Task: give the experimental result for LiNb6Cl19 (Pmma, Z = 2, diffraction).
Answer: cell volume 1225 Å³

Q: What cell volume has been measured for Pd (fcc, Fm-3m, 4 atoms per cell)?
A: 58.87 Å³.